r²SCAN predicts that Mg7Eu6H26 (C2/m) has an effective density of valence states at 300 K of 6.8e+20 per cm³, a distance to the next valence band of its spin of 0.00 eV and a distance to the valence top of the other spin of 2.64 eV.
r²SCAN+rVV10 predicts that CH4LiN3 (P21/c) has a shear modulus of 18.3 GPa, a Young's modulus of 46.4 GPa, a Poisson ratio of 0.27, a density of 1.54 g/cm³, a hydrostatic bulk modulus of 32.6 GPa and a universal anisotropy index of 0.96.
r²SCAN predicts that TiCu6GeSe8 (F-43m) has a plasma frequency of 1.65 eV, a rms Fermi velocity of 1.55 ×10⁵ m/s and a resistivity times mean free path of 31.5 ×10⁻¹⁶ Ω m².
r²SCAN+rVV10 with HSE06 band edges gives tetragonal CuAl2(110)/orthorhombic BiNbO4(010) (remark: this method failed a lab check: a barrier's change between two metals on one substrate) an electron barrier of 1.54 eV and a hole barrier of 2.60 eV.
GGA-PBEsol gives Ru2Ca2O7 (Fd-3m) a computed band gap of 0.0 eV.
r²SCAN predicts that the BaGe2F6 (110) surface (C2/c) (top layer a half layer of F, then GeF, from the bulk band edges) has a surface ionization energy of 6.6 eV.
SOGGA gives W3Ti (P4/mmm) a density of states within about 0.2 eV of the Fermi level of 0.693 states/eV per atom and a mean Fermi velocity of 6.011 10⁵ m/s.
r²SCAN with HSE06 band edges gives the F_S defect in CuLuSrS3 (Cmcm) (8f site at (0, 0.37, 0.56), most favorable growth conditions for the defect) a formation energy with Fermi level at valence band top (charge +1) of 0.28 eV, a formation energy with Fermi level at valence band top (charge 0) of 2.51 eV and a formation energy with Fermi level at valence band top (charge -1) of 4.99 eV.
Experimentally, CoAsS (Pca21) has a band gap of 0.5 eV (cobaltite). DD-r²SCANH with spin-orbit coupling predicts that cobaltite (CoAsS) has a computed band gap of 1.4 eV.
r²SCAN with spin–orbit coupling gives CaBa5Te6 (C2/m) a valence spin splitting of 0.00 meV, a valence spin splitting coefficient α of 0.00 eV Å, a conduction spin splitting of 0.00 meV and a conduction spin splitting coefficient α of 0.00 eV Å.
MACE-MPA-0 (machine-learned potential) gives Al4RhLa2Ge2 (I4/mmm) a shear modulus (Hill average) of 51.21 GPa, a Young's modulus (Hill average) of 128.5 GPa, an elastic constant C11 of 152.2 GPa, an elastic constant C12 of 55.34 GPa, an elastic constant C13 of 50.27 GPa and an elastic constant C33 of 169.0 GPa.
r²SCAN+rVV10 with HSE06 band edges gives Dy vacancy in NaDySe2 (R-3m) (remark: further charges may be stable; 4f levels left out) a transition level above valence band (+3/+2) of 0.15 eV, a transition level below conduction band (+3/+2) of 2.46 eV, a transition level above valence band (+2/+1) of 0.20 eV, a transition level below conduction band (+2/+1) of 2.42 eV, a transition level above valence band (+1/-2) of 0.78 eV and a transition level below conduction band (+1/-2) of 1.83 eV.
MS0 predicts that the (100) surface of Ag2ZnSiO4 (I-4) (12.4 Å film) has a surface electron affinity of 5.4 eV.
r²SCAN gives LaIr2Al2 (P4/nmm) a field gradient's asymmetry (La) of 0.00.
HSE06 with spin–orbit coupling gives n-type conduction in double perovskite NbScCa2O6 a highest power factor over relaxation time (300 K) of 23 ×10¹⁰ W/(m K² s), a highest power factor over relaxation time (600 K) of 53 ×10¹⁰ W/(m K² s) and a highest power factor over relaxation time (900 K) of 76 ×10¹⁰ W/(m K² s).
HSE06 with spin–orbit coupling gives ScSbTe3 (Pnma) a undoped conductivity over relaxation time (a, 600 K) of 0.00028 ×10¹⁸ per Ω m s, a undoped conductivity over relaxation time (a, 900 K) of 0.0083 ×10¹⁸ per Ω m s, a undoped conductivity over relaxation time (b, 600 K) of 0.0015 ×10¹⁸ per Ω m s, a undoped conductivity over relaxation time (b, 900 K) of 0.055 ×10¹⁸ per Ω m s, a undoped conductivity over relaxation time (c, 600 K) of 0.00031 ×10¹⁸ per Ω m s and a undoped conductivity over relaxation time (c, 900 K) of 0.0090 ×10¹⁸ per Ω m s.
r²SCAN+rVV10 gives SnSr3S4 (I4/mmm) a bulk over shear modulus of 1.71, a longitudinal sound speed of 4.99 km/s, a transverse sound speed of 2.86 km/s, a mean sound speed of 3.18 km/s, a Debye temperature of 317 K and a minimum lattice thermal conductivity of 0.67 W/(m K).
r²SCAN predicts that Pd3GeSe (Pmc21) has a resistivity times mean free path along worst axis of 37.3 ×10⁻¹⁶ Ω m².
r²SCAN predicts that V7In8MnO32 (Fmm2) has a shear modulus of 45 GPa and a Young's modulus of 115 GPa.
r²SCAN, quasi-harmonic to first order predicts that Sc5Si2Te2 (Cmce) has a mean linear thermal expansion at 300 K by r2SCAN of 12.8 10⁻⁶/K, a mean linear thermal expansion from 300 to 1000 K by r2SCAN of 13.5 10⁻⁶/K, a mean Grüneisen parameter at 300 K by r2SCAN of 1.54 and a thermal pressure coefficient at 300 K by r2SCAN of 2.81 MPa/K.
HSE06 with spin–orbit coupling gives n-type conduction in CaGeP2O8 (C2/c) a Seebeck coefficient at 600 K (doping 1e+18 per cm³) of -547 μV/K, a Seebeck coefficient at 600 K (doping 1e+19 per cm³) of -351 μV/K, a Seebeck coefficient at 600 K (doping 1e+20 per cm³) of -175 μV/K and a Seebeck coefficient at 600 K (doping 1e+21 per cm³) of -91 μV/K.
r²SCAN with spin–orbit coupling predicts that mobile holes (h⁺) in CaSrGeS4 (P21/m) has a Seebeck coefficient at 300 K (doping 1e+18 per cm³) of 547 μV/K, a Seebeck coefficient at 300 K (doping 1e+19 per cm³) of 351 μV/K, a Seebeck coefficient at 300 K (doping 1e+20 per cm³) of 177 μV/K and a Seebeck coefficient at 300 K (doping 1e+21 per cm³) of 49 μV/K.
r²SCAN predicts that Zn5Rh (Cmmm) has a field gradient Vzz (Rh) of 1.46 ×10²¹ V/m² and a field gradient's asymmetry (Rh) of 0.46.
r²SCAN+rVV10 predicts that RbSbTe2 (R-3m) has a hole mass (in the ab plane) of 0.65 m_e and a hole mass (along c) of 12 m_e.
r²SCAN predicts that ZnCu3Hf (P21/m) has a width of hyperbolic range of 0.00 eV and a mean interband ε2 from 800 to 2500 nm of 47.
r²SCAN+rVV10 shifted to the HSE06 gap predicts that K2NaNbSe4 (I-42m) has a computed onset above band gap of 0.02 eV, an onset of direct absorption at 10 per μm of 2.72 eV, a direct absorption at 589 nm of 0.00 per μm and an efficiency of an ideal solar cell 0.5 μm thick by direct absorption of 16.0 %.
PBEsol+U gives LiNb2O5 (Cmcm) an electronic permittivity of 5.28, a lowest optical vibration at Γ of 60 cm⁻¹ and a highest vibration at Γ, with the longitudinal shift of 866 cm⁻¹.
GGA-PBEsol predicts that Zn3S2Se (Cmc21) has a lowest optical phonon at the zone centre (negative if imaginary) of 61.76 cm⁻¹.
In the lab, Sr2TiO4 (I4/mmm) shows an electronic permittivity of 4.5 (powder, infrared reflectivity fit). GGA-PBEsol gives Sr2TiO4 (Pbam) a lowest optical phonon at the zone centre (negative if imaginary) of -278.7 cm⁻¹, a mean electronic relative permittivity of 4.726 and a long-wavelength refractive index (mean over directions) of 2.174.
r²SCAN gives Rh2Au2Zn3 (R-3m) a plasma frequency of 5.23 eV, a rms Fermi velocity of 8.28 ×10⁵ m/s, a resistivity times mean free path of 15.6 ×10⁻¹⁶ Ω m², a lowest plasma frequency of 5.15 eV, a highest plasma frequency of 5.28 eV and a resistivity times mean free path along best axis of 15.6 ×10⁻¹⁶ Ω m².
HSE gives MnCuS2 (P-4m2) a computed band gap of 0.0 eV.
r²SCAN+rVV10 shifted to the HSE06 gap predicts that Rb3Ce2AcS6 (C2/m) has a refractive index at 589 nm (perpendicular to the ab plane) of 1.95, a refractive index at 589 nm (along b) of 2.05 and a refractive index at 589 nm (along a) of 2.05.